DFT results

SrSn4 (space group Cmcm) / Eliashberg theory (on r²SCAN's linear response, with PBEsol's spin-orbit correction) / Sommerfeld constant from r2SCAN with any spin-orbit coupling correction included 13.24 mJ/(mol K²) / T_c (anisotropic Eliashberg, r2SCAN, any SOC correction included) 6.3 K / dimensionless e-ph coupling constant 1.13 / T_c (iso. Eliashberg, r2SCAN, incl. any SOC correction) 6.1 K / relative width of the superconducting gap distribution on the Fermi surface in r2SCAN, with any spin-orbit coupling correction 21 % / defect-free London length λ_L calculated with r2SCAN, including the spin-orbit correction if any 58 nm [experimental value: Sommerfeld coefficient 9.7 mJ/(mol K²) (roughly, from the low-temperature heat capacity, on a single crystal)]
C49 titanium disilicide / r²SCAN with the coupling to phonons / Sommerfeld constant from r2SCAN with any spin-orbit coupling correction included 2.16 mJ/(mol K²) [experimental value: TiSi2 (Fddd): Sommerfeld coefficient 3.36 mJ/(mol K²) (from 1.6 to 22 K, from the heat capacity, on a single crystal)]
cubic zirconium dodecaboride (space group Fm-3m, cubic), spin-orbit: if heavy / r²SCAN with the coupling to phonons / Sommerfeld constant from r2SCAN with any spin-orbit coupling correction included 4.93 mJ/(mol K²) [experimental value: Sommerfeld coefficient 4.4 mJ/(mol K²) (at low temperatures, from the heat capacity, on a single crystal)]
rhombohedral molybdenum diboride (space group R-3m, rhombohedral), spin-orbit: if heavy / r²SCAN with the coupling to phonons / Sommerfeld constant from r2SCAN with any spin-orbit coupling correction included 3.38 mJ/(mol K²) [experimental value: MoB2 (phase not stated): Sommerfeld coefficient 3.39 mJ/(mol K²)]
CaIrSi3 (space group I4mm) / Eliashberg theory (on r²SCAN's linear response, with PBEsol's spin-orbit correction) / Sommerfeld constant from r2SCAN with any spin-orbit coupling correction included 7.16 mJ/(mol K²) / T_c (anisotropic Eliashberg, r2SCAN, any SOC correction included) 4.0 K / dimensionless e-ph coupling constant 0.62 / superconducting critical temperature T_c from the isotropic Eliashberg equations 3.7 K / relative width of the superconducting gap distribution on the Fermi surface in r2SCAN, with any spin-orbit coupling correction 41 % / defect-free London length λ_L calculated with r2SCAN, including the spin-orbit correction if any 58 nm [experimental value: Sommerfeld coefficient 6.6 mJ/(mol K²) (from 0.35 to 5 K, by heat capacity, on single crystals), electron–phonon coupling constant 0.56 (noncentrosymmetric tetragonal, CeIrSi3 structure type, single crystal, by McMillan's formula, specific heat with McMillan inversion), superconducting temperature 3.6 K (from the specific heat's onset, on a multiphase polycrystal)]
B2 ScPd / r²SCAN with the coupling to phonons / Sommerfeld constant from r2SCAN with any spin-orbit coupling correction included 3.81 mJ/(mol K²) [experimental value: Sommerfeld coefficient 3.68 mJ/(mol K²) (CsCl type)]
RuB2 (space group R-3m), spin-orbit: if heavy / r²SCAN with the coupling to phonons / Sommerfeld constant from r2SCAN with any spin-orbit coupling correction included 7.36 mJ/(mol K²) [experimental value: RuB2 (Pmmn): Sommerfeld coefficient 1.65 mJ/(mol K²) (from 0.085 to 3 K, from the heat capacity, on a polycrystal)]
tetragonal ZrGa3 (space group I4/mmm, tetragonal), spin-orbit: if heavy / r²SCAN with the coupling to phonons / Sommerfeld constant from r2SCAN with any spin-orbit coupling correction included 3.18 mJ/(mol K²) [experimental value: ZrGa3 (tetragonal, I4/mmm): Sommerfeld coefficient 2.5 mJ/(mol K²)]
tetragonal CoGa3 (space group P42/mnm, tetragonal) / r²SCAN with the coupling to phonons / Sommerfeld constant from r2SCAN with any spin-orbit coupling correction included 2.60 mJ/(mol K²) [experimental value: Sommerfeld coefficient 2.5 mJ/(mol K²) (tetragonal)]
rock-salt hafnium mononitride (space group Fm-3m, cubic) / Eliashberg theory (on r²SCAN's linear response, with PBEsol's spin-orbit correction) / Sommerfeld constant from r2SCAN with any spin-orbit coupling correction included 2.75 mJ/(mol K²) / T_c (anisotropic Eliashberg, r2SCAN, any SOC correction included) 14.0 K / dimensionless e-ph coupling constant 0.97 / superconducting critical temperature T_c from the isotropic Eliashberg equations 13.3 K / relative width of the superconducting gap distribution on the Fermi surface in r2SCAN, with any spin-orbit coupling correction 49 % / London magnetic penetration depth of the defect-free crystal 30 nm [experimental value: Sommerfeld coefficient 2.72 mJ/(mol K²) (nearly stoichiometric composition), superconducting temperature 6.2 K]
orthorhombic YCu2 (space group Imma, orthorhombic) / r²SCAN with the coupling to phonons / Sommerfeld constant from r2SCAN with any spin-orbit coupling correction included 6.59 mJ/(mol K²) [experimental value: Sommerfeld coefficient 6.69 mJ/(mol K²) (polycrystal, heat capacity fit)]
tetragonal BaPtSi3 (space group I4mm, tetragonal) / Eliashberg theory (on r²SCAN's linear response, with PBEsol's spin-orbit correction) / Sommerfeld constant from r2SCAN with any spin-orbit coupling correction included 6.00 mJ/(mol K²) / T_c (anisotropic Eliashberg, r2SCAN, any SOC correction included) 2.3 K / dimensionless e-ph coupling constant 0.53 / superconducting critical temperature T_c from the isotropic Eliashberg equations 2.0 K / relative width of the superconducting gap distribution on the Fermi surface in r2SCAN, with any spin-orbit coupling correction 46 % / defect-free London length λ_L calculated with r2SCAN, including the spin-orbit correction if any 55 nm [experimental value: Sommerfeld coefficient 5.7 mJ/(mol K²) (BaNiSn3 type, heat capacity), electron–phonon coupling constant 0.5 (BaNiSn3 type), superconducting temperature 2.25 K (on a polycrystal)]
rhombohedral PtTe (space group R-3m, rhombohedral) / Eliashberg theory (on r²SCAN's linear response, with PBEsol's spin-orbit correction) / Sommerfeld constant from r2SCAN with any spin-orbit coupling correction included 3.03 mJ/(mol K²) / T_c (anisotropic Eliashberg, r2SCAN, any SOC correction included) 0.3 K / dimensionless e-ph coupling constant 0.42 / superconducting critical temperature T_c from the isotropic Eliashberg equations 0.2 K / defect-free London length λ_L calculated with r2SCAN, including the spin-orbit correction if any 43 nm / r2SCAN superconducting coherence length in the clean limit, including any spin-orbit correction 3083 nm [experimental value: Sommerfeld coefficient 3 mJ/(mol K²) (from 0.63 to 2.3 K, from the heat capacity, on a single crystal), superconducting temperature 0.57 K (by resistivity, susceptibility and heat capacity, on single crystals)]
hexagonal AlTi4N3 (space group P63/mmc, hexagonal) / r²SCAN with the coupling to phonons / Sommerfeld constant from r2SCAN with any spin-orbit coupling correction included 2.76 mJ/(mol K²) [experimental value: Sommerfeld coefficient 8.08 mJ/(mol K²)]
C40 NbSi2 (space group P6222) / r²SCAN with the coupling to phonons / Sommerfeld constant from r2SCAN with any spin-orbit coupling correction included 3.14 mJ/(mol K²) [experimental value: Sommerfeld coefficient 3.45 mJ/(mol K²) (low-temperature specific heat)]
rock-salt ThN (space group Fm-3m) / Eliashberg theory (on r²SCAN's linear response, with PBEsol's spin-orbit correction) / Sommerfeld constant from r2SCAN with any spin-orbit coupling correction included 4.42 mJ/(mol K²) / T_c (anisotropic Eliashberg, r2SCAN, any SOC correction included) 9.1 K / dimensionless e-ph coupling constant 0.80 / superconducting critical temperature T_c from the isotropic Eliashberg equations 8.3 K / relative width of the superconducting gap distribution on the Fermi surface in r2SCAN, with any spin-orbit coupling correction 35 % / defect-free London length λ_L calculated with r2SCAN, including the spin-orbit correction if any 39 nm [experimental value: Sommerfeld coefficient 3.12 mJ/(mol K²), superconducting temperature 3.3 K]
orthorhombic vanadium disilicide (space group Fddd, orthorhombic), spin-orbit: if heavy / r²SCAN with the coupling to phonons / Sommerfeld constant from r2SCAN with any spin-orbit coupling correction included 4.00 mJ/(mol K²) [experimental value: VSi2 (P6222): Sommerfeld coefficient 6.06 mJ/(mol K²) (low-temperature specific heat)]
tetragonal yttrium tetraboride (space group P4/mbm, tetragonal) / r²SCAN with the coupling to phonons / Sommerfeld constant from r2SCAN with any spin-orbit coupling correction included 1.42 mJ/(mol K²) [experimental value: Sommerfeld coefficient 1.45 mJ/(mol K²) (tetragonal, single crystal, specific heat)]
alpha-molybdenum disilicide / r²SCAN with the coupling to phonons / Sommerfeld constant from r2SCAN with any spin-orbit coupling correction included 0.53 mJ/(mol K²) [experimental value: Sommerfeld coefficient 0.57 mJ/(mol K²) (low-temperature specific heat)]
fcc platinum / Eliashberg theory (on r²SCAN's linear response, with PBEsol's spin-orbit correction) / Sommerfeld constant from r2SCAN with any spin-orbit coupling correction included 6.33 mJ/(mol K²) / T_c (anisotropic Eliashberg, r2SCAN, any SOC correction included) 1.8 K / r2SCAN electron-phonon coupling constant λ including any spin-orbit correction 0.57 / T_c (iso. Eliashberg, r2SCAN, incl. any SOC correction) 1.4 K / defect-free London length λ_L calculated with r2SCAN, including the spin-orbit correction if any 33 nm / r2SCAN superconducting coherence length in the clean limit, including any spin-orbit correction 270 nm [experimental value: Sommerfeld coefficient 6.7 mJ/(mol K²) (calorimetry)]
rock-salt NbC (space group Fm-3m), spin-orbit: if heavy / r²SCAN with the coupling to phonons / Sommerfeld constant from r2SCAN with any spin-orbit coupling correction included 3.30 mJ/(mol K²) [experimental value: Sommerfeld coefficient 2.84 mJ/(mol K²) (nearly stoichiometric composition)]
C15 LaMg2 (space group Fd-3m, cubic), spin-orbit: if heavy / r²SCAN with the coupling to phonons / Sommerfeld constant from r2SCAN with any spin-orbit coupling correction included 8.03 mJ/(mol K²) [experimental value: Sommerfeld coefficient 12.69 mJ/(mol K²)]
α-zirconium / r²SCAN with the coupling to phonons / Sommerfeld constant from r2SCAN with any spin-orbit coupling correction included 2.62 mJ/(mol K²) [experimental value: Sommerfeld coefficient 2.77 mJ/(mol K²) (α, A3)]
rhombohedral titanium (space group R-3m, rhombohedral), spin-orbit: if heavy / r²SCAN with the coupling to phonons / Sommerfeld constant from r2SCAN with any spin-orbit coupling correction included 5.17 mJ/(mol K²) [experimental value: Ti (hex, P63/mmc): Sommerfeld coefficient 3.5 mJ/(mol K²)]